r²SCAN run on CsCl-type RuAl, under 5 GPa pressure finished: room-temperature resistivity = 6.4 micro-ohm cm [lab value: RuAl (Pm-3m) at ambient pressure: resistivity 14.3 μΩ cm (polycrystal, 300 K, van der Pauw)]
r2SCAN+rVV10 run on HgSO4 (Cmcm, no. 63) finished: crystallographic density Dx = 6.16 g/cm³, formation energy with respect to competing phases = 29 meV atom⁻¹, cohesive energy of the solid = 3.70 eV atom⁻¹ [lab value: HgSO4 (rhombic, Pmn21): density 6.47 g/cm³ (293 K)]